SnAuCd (space group P63/mmc) by r2SCAN+rVV10 → E_f 0.00 eV atom⁻¹
B4AsN3 (space group P-43m) by PET-OMAD-S+D3(BJ) (machine-learned potential) → G_H 214.7 GPa, Hill-averaged Young's modulus 510.0 GPa, ΔE_mix vs. F-43m BAs and F-43m BN 668.1 meV atom⁻¹, ν_H 0.188, Vickers hardness H_V from an empirical formula 32.42 GPa, aggregate compressional wave velocity V_P 11.29 km/s
CsO3Cl (space group R3m), +0.75% biaxial strain in the (11-20) plane by PBE0@PBE → calculated E_g (direct) 7.857 eV
K2ClF (space group P4/mmm) by PET-OMAD-S (machine-learned potential) → cell volume per atom 25.7 Å3/atom
alarsite (AlAsO4) by r²SCAN → crystal density 3.34 g cm⁻³, energy relative to competing phases -91 meV atom⁻¹, atomization energy per atom 5.15 eV atom⁻¹ [experiment: density 3.32 g/cm³ (alarsite)]
Y4Sc3As3 (space group P63mc) by GGA-PBE → crystal density 4.91 g cm⁻³, energy relative to competing phases 62 meV atom⁻¹, atomization energy per atom 4.68 eV atom⁻¹, Fermi-level density of states 0.91 per eV per atom
Cs2Na2HfTe4 (space group C222) by r2SCAN+rVV10 → crystal density 4.35 g cm⁻³, energy relative to competing phases 23 meV atom⁻¹, atomization energy per atom 3.44 eV atom⁻¹
perovskite NiKF3 (space group Pm-3m), start: HSE06 by spin-polarised G0W0 from HSE06 (with PBE+U's spin-orbit coupling added) → QP band gap E_g (G0W0/HSE06, with SOC) 8.83 eV, energy separation between spin-up and spin-down conduction band minima from one-shot GW on HSE06 with spin-orbit interaction 0.00 eV, E(lowest empty d) − E_CBM (G₀W₀/HSE06 + SOC) 0.00 eV
fcc Pd, neutral hydrogen interstitial, pure-element reservoirs, 27-atom supercell by GGA-PBEsol → formation enthalpy -0.30 eV
ilmenite TiCdO3 (space group R-3) by LAK (remark: doubtful: it includes the strain energy of another functional's geometry) → E_f -2.64 eV atom⁻¹ [experiment: formation enthalpy -1231 kJ/mol (298 K, Barin's thermochemical tables)]
LaBrCl2 (space group P21/m) by HSE → calculated smallest direct gap 5.15 eV
RuCsAs (space group P4/nmm) by r2SCAN+rVV10 → cell volume per atom 34.7 Å3/atom